| compound | space group | case | theory | remark | result | lab value |
|---|---|---|---|---|---|---|
| AgHg₃F₇ | C2/m | - | r2SCAN+SOC | - | spin-orbit-induced spin splitting in the valence band 0.00 meV; coefficient α of the SOC-induced valence-band spin splitting 0.00 eV Å; CB spin splitting 0.00 meV; linear spin-splitting coefficient of the conduction band 0.00 eV Å | - |
| C₆H₁₄Cl₅MoN₂O₂ | P1̄ | - | HSE | - | theoretical minimum direct energy gap 2.98 eV | - |
| Zr₂RuPtBi₂ | I4̄2d | - | r²SCAN | - | single-axis rms displacement u_rms (Zr, 298 K) 0.068 angstrom; single-axis rms displacement u_rms (Ru, 298 K) 0.067 angstrom; single-axis rms displacement u_rms (Pt, 298 K) 0.070 angstrom; single-axis rms displacement u_rms (Bi, 298 K) 0.069 angstrom | - |
| MgAg₅ | P6̄2m | - | GGA-PBEsol | - | ΔE_f -0.11 eV per atom | - |
| ErAl2Ge2 | P-3m1 | (10-12) surface, ending in Ge over Al | r²SCAN | - | electron work function 4.21 eV | - |
| AuAmBr₆ | C2/m | - | r2SCAN+rVV10 shifted to the HSE06 gap | - | refractive index n (λ → ∞) 2.49; high-frequency dielectric constant ε_∞ 6.19; refractive index at a wavelength of 589 nm 2.57; Δn(λ → ∞) 0.556; Δn(589 nm) 1.144; threshold energy for direct absorption of 1 per micrometer 1.26 eV | - |
| alpha-PbBiVO₅ | - | elements: metals | r²SCAN | - | energy cost of the most favourable interchange of two atoms of different species 0.19 eV | - |
| TiOF₂ | P4/mmm | - | r²SCAN | - | ΔE_f -3.46 eV per atom | - |
| MnGa2S4 | I-42m | - | r²SCAN | - | hydrostatic pressure coefficient of the energy gap 22.4 meV/GPa; theoretical volume deformation potential of the band gap a_V -1.04 eV; theoretical dE_g^dir/d ln V -1.04 eV; volume dependence of the magnetic moment, ∂ln m/∂ln V 0.03; bulk modulus B 46.3 GPa | - |
| Rb4RuO4 | I4/m | - | r²SCAN | - | cell volume per atom 20.8 Å3/atom | - |
| Ag₃Sb | Pmmn | biaxially strained by +0.75% in the (010) plane | PET-OMat-S (machine-learned potential) | without LO-TO splitting | highest-frequency Γ mode without LO–TO splitting 130 cm⁻¹ | - |
| TaNb₂Mo₃ | P4/mmm | - | r²SCAN | - | theoretical band gap with SOC 0.00 eV | - |
| MnAu₈In₂ | Immm | - | r²SCAN | - | electronic DOS at the Fermi energy 0.34 per eV per atom | - |
| antiperovskite Ce₃AlC | - | - | r²SCAN | - | volume dependence of the magnetic moment, ∂ln m/∂ln V 1.68; bulk modulus B 58.3 GPa | - |
| SrIrPdGa2 | P4/nmm | - | r²SCAN | - | Bader partial charge averaged over Sr sites 1.42 e; Bader partial charge averaged over Ir sites -1.44 e; Bader partial charge averaged over Pd sites -0.71 e; Bader partial charge averaged over Ga sites 0.37 e | - |
| MgAuZn2 | Pmmn | - | r²SCAN | - | absorption cross section per unit volume of a small sphere in water from 400 to 700 nm 9.7 μm²/μm³; absorption cross section per unit volume of a small sphere in water from 700 to 1350 nm 3.7 μm²/μm³ | - |
| Ba₂CoReO₆ | Fm3̄m | - | r2SCAN+U | - | hydrostatic pressure coefficient of the energy gap -2.1 meV/GPa; theoretical volume deformation potential of the band gap a_V 0.30 eV; theoretical dE_g^dir/d ln V 0.30 eV; volume dependence of the magnetic moment, ∂ln m/∂ln V 0.10; bulk modulus B 141 GPa | - |
| Sr2Fe(BO3)2 | C2/m | - | r2SCAN+U | has imaginary modes; without LO-TO splitting | highest-frequency Γ mode without LO–TO splitting 1269 cm⁻¹ | - |
| K3Sc2RhO6 | C2/m | - | r2SCAN shifted to the HSE06 gap | - | refractive index at 589 nm normal to the ab plane 1.92; n_a(589 nm) 2.07; refractive index along the b axis at 589 nm 2.07 | - |
| Pb₂Sb₂O₇ | C2/m | - | Hartree-Fock | - | cell volume per atom 18.6 Å3/atom | Pb2Sb2O7 (Fd-3m): volume = 12.78 Å³/atom (diffraction) |
| Mg2TiTa2N6 | C2/m | - | r2SCAN shifted to the HSE06 gap | - | theoretical absorption onset energy minus bandgap 0.95 eV; threshold energy for direct absorption of 10 per micrometer 2.80 eV; absorption coefficient at 589 nm from direct transitions 0.00 per μm; limiting efficiency of a 0.5-micrometre-thick solar cell based on the direct absorption spectrum 6.4 % | - |
| Sn₃Ge₂ | Imm2 | pressurized to 0.5 GPa | PET-OMat-S (machine-learned potential) | - | lowest zone-center optical phonon frequency (negative if imaginary) 35.85 cm⁻¹ | - |
| Sr₂Co₂GaC | Immm | - | r²SCAN | The state that began with all its spins parallel has lost its moments, and lies 78 meV per spin above this order in r2SCAN, which is far less than parallel spins do in the model. So its spins don't follow the model, and none of these values can be relied on | mean Co spin magnetic moment including the spin polarization it induces 0.97 Bohr magnetons | - |
| Y₂CuAl₂ | C2/m | - | r²SCAN | - | zz component of the Cu electric-field-gradient tensor in its principal axis system 2.16 ×10²¹ V/m²; Cu quadrupolar asymmetry parameter η_Q 0.16; size of the Cu NMR quadrupolar coupling C_Q 11.5 MHz; frequency of the uppermost Cu NQR line 5.78 MHz | - |